With r2SCAN meta-GGA, we obtain for Sc2ZnGa (Cmcm) a volumetric mass density of 5.00 g/cm^3, a decomposition energy (negative if stable) of 68 meV/atom, an atomization energy per atom of 3.58 eV atom⁻¹ and a DOS(EF) of 0.67 per eV per atom.
Calculations on AlSc₂C₂ (I4/mmm) with DFT (PBEsol) yield a minimum optical phonon frequency ω_min at the Γ point (imaginary modes negative) of 182.8 1/cm.
With DFT (PBEsol), we obtain for IrO2 (P42/mnm) (-1.2% biaxial strain in the (001) plane) an out-of-plane (c-axis) ρλ product of 14.61 10⁻¹⁶ Ω m², a strain energy Es of 4.569 meV/atom and an average in-plane stress (tensile positive) of -6.027 GPa.
With r2SCAN meta-GGA, we obtain for In₄Pd₄Ca₃ (I-43m) a formation energy from the elements of -0.63 eV atom⁻¹.
With r2SCAN+rVV10, we obtain for ordered Rb₀.₅Li₀.₅BeF₃ (P1) a V/N of 12.3 Å3/atom.
With r2SCAN meta-GGA, we obtain for ThVB4 (Cmmm) a formation energy from the elements of -0.71 eV atom⁻¹.
Calculations on Al₂Ta₃HfC₂ (P3m1) with r2SCAN meta-GGA yield a formation energy from the elements of -0.67 eV atom⁻¹.
Calculations on NaLiW2N2F8 (C2) with HSE06 hybrid DFT yield a calculated bandgap of 4.30 eV.
Calculations on a 2D sheet of MgP₂ZrS₆ with DFT (PBE) (remark: doubtful: the cells may be in different spin or electronic states, so their differences needn't come from the stated change) yield a WF of 4.24 eV.
Calculations on Cd₂MgS₃ (I-4m2) with DFT (PBEsol) (remark: without LO-TO splitting) yield a highest optical phonon frequency at Γ of 347 1/cm.
Calculations on RbIClF (P2₁/m) with r2SCAN+rVV10 yield a volumetric mass density of 3.66 g/cm^3 and an atomization energy per atom of 2.77 eV atom⁻¹.
Calculations on ordered Ta₀.₅Nb₀.₅W (F-43m) with DFT (PBEsol) yield a formation energy from the elements of -0.07 eV atom⁻¹.
With r2SCAN meta-GGA, we obtain for lithium fluorosulfonate (C2/m) an ion-clamped dielectric constant of 2.12.
With r2SCAN+rVV10, we obtain for 2H-aluminum nitride a volumetric mass density of 3.28 g/cm^3, a decomposition energy (negative if stable) of -1655 meV/atom and an atomization energy per atom of 5.95 eV atom⁻¹. Experimentally, it has a density of 3.26 g/cm³ (2H) and a cohesive energy of 5.76 eV per atom (heats of formation).
Calculations on Co₂CaSiO₆ (Pm) with r2SCAN+U yield a volumetric mass density of 5.10 g/cm^3 and a decomposition energy (negative if stable) of 231 meV/atom.
Calculations on zirconium trichloride (R-3c) with r2SCAN+D4 yield an energy width ΔE of the transparent range above the lowest plasmon resonance of 2.61 eV, a hyperbolic bandwidth of 2.04 eV, a chroma in the L*a*b* color space of 45, a CIELAB L* of 60, a CIELAB a* of 3 and a CIELAB yellow-blue coordinate b* of 44.
Calculations on ZrCu₄Te₄ (P-43m) with HSE06 hybrid DFT yield a calculated Eg^dir of 2.26 eV.
With PBE+D4, we obtain for CdCl2 (R-3m) (+2.4% uniaxial strain along [11-20], other dimensions held) a minimum optical phonon frequency ω_min at the Γ point (imaginary modes negative) of 122.1 1/cm.
Calculations on Sn₂NaAs₂ (R-3m) with DFT (PBE) yield a calculated bandgap of 0.00 eV. In the lab, it shows a band gap of 0 eV (metallic, no gap).
Calculations on La₂O₂NF (P-1) with r2SCAN meta-GGA yield a net spin moment of 0.00 Bohr magnetons per atom.
With DFT (PBEsol), we obtain for ordered Al₀.₅Ga₀.₅P (P-4m2) a volumetric mass density of 3.246 g/cm^3, a mean distance to the closest neighbouring atom of 2.361 Å, an average distance between Ga and its 4 nearest neighbours of 2.361 Å and an average distance between Al and its 4 nearest neighbours of 2.363 Å.
Calculations on Bi₂Mg₂Ba (P-3m1) with r2SCANh yield a calculated bandgap of 1.43 eV.
With r2SCAN+rVV10, we obtain for YRbO₂ (P6₃/mmc) a volumetric mass density of 5.09 g/cm^3, a decomposition energy (negative if stable) of -135 meV/atom and an atomization energy per atom of 5.74 eV atom⁻¹.
With r2SCAN+rVV10, we obtain for Cu₂RbI₃ (Cmcm) (remark: without LO-TO splitting) a highest optical phonon frequency at Γ of 179 1/cm.